crystal; space group; case; method; remark; result; experimental value
CaGe2; P-3m1; -; DFT (r2SCAN); -; "mass per unit volume 4.34 g/cm^3; formation energy with respect to competing phases -54 meV per atom; atomization energy per atom 3.84 eV/atom; density of states at the Fermi level 0.13 per eV per atom"; -
Ir3LuCe2Sb3; I-4m2; -; DFT (PBE); -; "mass per unit volume 10.74 g/cm^3; formation energy with respect to competing phases 44 meV per atom; atomization energy per atom 5.58 eV/atom; density of states at the Fermi level 0.94 per eV per atom"; -
LaRh3Ge2; Imma; -; DFT (r2SCAN); -; total magnetic moment per atom 0.00 Bohr magnetons per atom; -
Cu2Lu2SeS3; P3m1; -; DFT (r2SCAN); -; "m*_e along the lightest axis 0.535 m_e; effective electron mass m_n* in the direction of largest mass 2.079 m_e; m*_DOS,e 2.086 m_e; interband spacing to the next-higher band at the electron band edge 0.15 eV; smallest principal effective mass of holes 0.448 m_e; maximum eigenvalue of the hole effective-mass tensor 1.227 m_e"; -
V2SrBaO6; P4/mmm; -; DFT (PBEsol); -; Fermi-level density of states 0.348 states/eV per atom; -
wurtzite ZnS; P63mc; -; PET-MAD-S 1.6+D3(BJ) (machine-learned potential); -; cell volume per atom 19.3 Å³/atom; volume 19.81 Å³/atom (diffraction)
MoTaLiO6; Pbcn; -; r2SCAN with independent particles and G0W0's gap, where absorption reaches 1 per μm; by direct transitions alone, 0.12 eV above the indirect gap; photon energy at which the absorption coefficient reaches 1 μm⁻¹ 4.23 eV; -
Co8O9; Cm; -; r2SCAN+U; -; cell volume per atom 12.4 Å³/atom; -
PaCAs; P4/nmm; -; DFT (r2SCAN); -; formation energy per atom -0.47 eV/atom; -
VKBr6; C2/c; -; r2SCAN+rVV10; -; cell volume per atom 28.3 Å³/atom; -
NbTlOCl4; C2; -; derived from perturbation theory for the dielectric response (r2SCAN); -; "refractive index for light polarised along the slowest principal axis 2.21; maximum principal value of the niobium Born effective charge tensor 6.25 e"; -
Sn–V_O pair (threefold O site) in HfO2 at Δμ(O) = −3 eV; -; -; r2SCAN (Freysoldt); -; "thermal depth of the first trapped electron 2.06 eV; correlation energy (U) -0.531 eV; E_binding 0.379 eV"; -
Fe2TeO6; Cm; -; r2SCAN+rVV10; -; "mass per unit volume 5.75 g/cm^3; formation energy with respect to competing phases 54 meV per atom; atomization energy per atom 4.70 eV/atom"; -
ZrCl4; Cmmm; -; r2SCAN+rVV10; -; "mass per unit volume 2.92 g/cm^3; formation energy with respect to competing phases 67 meV per atom; atomization energy per atom 4.34 eV/atom"; "ZrCl4 (P2/c): cohesive energy 4.28 eV per atom (heats of formation); ZrCl4 (monoclinic, P2/c): density 2.8 g/cm³"
TiRhAl; Pnma; -; DFT (r2SCAN); -; cell volume per atom 14.7 Å³/atom; -
Sr3V2O18As4; P1; -; r2SCAN+U; -; formation energy per atom -2.19 eV/atom; -
V2Mn3S8; P-3m1; -; DFT (PBE); -; "mass per unit volume 4.00 g/cm^3; formation energy with respect to competing phases 68 meV per atom; atomization energy per atom 4.31 eV/atom; density of states at the Fermi level 0.59 per eV per atom"; -
HfSiS4; I41/amd; -; DFT (PBEsol); -; θ_D from elastic constants 386.8 K; -
Fe2NaO4; P-1; -; r2SCAN+U; -; mass per unit volume 3.94 g/cm^3; -
RbAc2CuSeS3; Cmcm; element: Cu; PBEsol, harmonic; -; "lowest zone-centre optic phonon wavenumber calculated with PBEsol (negative when imaginary) 29 cm^-1; PBEsol wavenumber of the highest mode at q = 0 with no LO-TO correction 324 cm^-1; PBEsol frequency of the softest cell-doubling mode (negative values denote imaginary modes) 19 cm^-1; largest imaginary phonon frequency from PBEsol (shown as negative, 0 if none) 0 cm^-1; maximum lattice vibrational frequency at the PBEsol level 330 cm^-1; average phonon frequency (PBEsol) 135 cm^-1"; -
MgBaAs2O7; P21/c; gap: G0W0, wavelength: 205, thickness: 500; G0W0@r2SCAN; -; calculated G0W0 band gap to which the spectrum is shifted 7.00 eV; -
bcc Ba; -; uniaxial strain ∥ [111]: -2.4%; DFT (r2SCAN); -; "bulk resistivity × MFP, basal plane 24.65 10⁻¹⁶ Ω m²; ρ × λ parallel to the c axis 26.27 10⁻¹⁶ Ω m²; strain energy 2.518 meV per atom; applied uniaxial stress (σ > 0 for tension) -0.510 GPa"; -
MoLiCsO4; I-4; -; DFT (r2SCAN); -; "mass per unit volume 3.47 g/cm^3; formation energy with respect to competing phases -22 meV per atom; atomization energy per atom 5.08 eV/atom"; -
BaAg2Te2; I4/mmm; NSP calculation; r2SCAN+rVV10; -; cell volume per atom 28.8 Å³/atom; -
antifluorite Li2Se; -; uniaxial strain ∥ [111]: +2%, transverse dimensions constant; HSE06@PBE; -; calculated E_g 3.77 eV; -
TiPd; P4/mmm; in the PdCd lattice; DFT (PBEsol); doubtful; highest spin moment of any atom 0.004 μB; -
NbTlTe2; R3m; -; r2SCAN, from the optical spectrum; -; free-carrier plasma energy 1.26 eV; -
Sn3S2Se3Te; Cm; sheet, 1 layer; PBE+D3(BJ); -; cleavage energy E_cl 0.35 J m⁻²; -
SnLiBr3; Cm; -; hybrid DFT (HSE06); -; calculated direct gap E_g^dir 3.28 eV; -
Tc2MoN2; R3m; -; DFT (r2SCAN); -; compression modulus 352 GPa; -
As2Se3; R-3m; -; hybrid DFT (HSE06); -; calculated E_g 0.51 eV; As2Se3 (amorphous): optical gap 1.76 eV (298 K, Tauc gap)
pyrochlore NaSbO3; -; -; DFT (r2SCAN); -; total magnetic moment per atom 0.00 Bohr magnetons per atom; -